First-principles data

Crystal, Space group, System, measured, Functional, Remark, γ [mJ/(mol K²)]
Ta4RhFe3, "P4/mmm, tetragonal", "+1.5% shear, axes [100] and [001]", -, PBEsol+DMFT, -, 66.944
Co6PtPd, "P4/mmm, tetragonal", under uniaxial strain of +3.6% in the [110] direction, -, PBEsol+DMFT, -, 160.64
LaRh2O6, "P-31m, trigonal", +1.2% equibiaxial strain in (10-10), -, PBEsol+DMFT, -, 60.435
Sr2CoGe, R3m, -, -, PBEsol+DMFT, -, 13.988
Mo3PtGeSi3, "P4mm, tetragonal", -, -, PBEsol+DMFT, -, 12.784
Ti2VAg, "P42/mmc, tetragonal", -, -, PBEsol+DMFT, -, 12.000
MoSn2S6, "P-31m, trigonal", -, -, PBEsol+DMFT, -, 6.903
Ta2Cr3C2N3, "P3m1, trigonal", -0.75% equibiaxial strain in (0001), -, PBEsol+DMFT, -, 7.95
GdRhGa, Cmcm, -, -, PBEsol+DMFT, -, 5.184
Pd8InGa2(001) slab, "Immm, orthorhombic", 12.1 Å slab, -, PBEsol+DMFT, -, 4.86
ScIrCoAl, I-4m2, -, -, PBEsol+DMFT, -, 1.364
RuZn4, "I4/m, tetragonal", -, -, PBEsol+DMFT, -, 6.990
Ba2WTiO6, "Fm-3m, cubic", -, -, PBEsol+DMFT, -, 9.27
Ba2RuZnO6, "Fm-3m, cubic", under uniaxial strain of -2% in the [111] direction, -, PBEsol+DMFT, not the ground state, 47.68
CsMoTeO6, "P312, trigonal", -, -, PBEsol+DMFT, -, 6.840
Pd4Cd3, R-3, -, -, PBEsol+DMFT, -, 6.769
NiAu, R-3m, on the lattice of PtAu, -, PBEsol+DMFT, -, 53.18
NbW, "Fd-3m, cubic", -, -, PBEsol+DMFT, -, 3.120
TiPt3Al5, "Imm2, orthorhombic", -, -, PBEsol+DMFT, -, 13.860
V2W2CN, "I-4m2, tetragonal", -, -, PBEsol+DMFT, -, 8.892
WMo2Re, "P4/mmm, tetragonal", -, -, PBEsol+DMFT, -, 8.468
Cr3Ir13, "Amm2, orthorhombic", -, -, PBEsol+DMFT, -, 43.63
NbC, "P-6m2, hexagonal", -, "NbC (Fm-3m): Sommerfeld coefficient = 3 mJ/(mol K²) (from the normal state's heat capacity, on a pressed powder)", PBEsol+DMFT, -, 4.304
Ru2AlP, "P4/mmm, tetragonal", -, -, PBEsol+DMFT, -, 1.604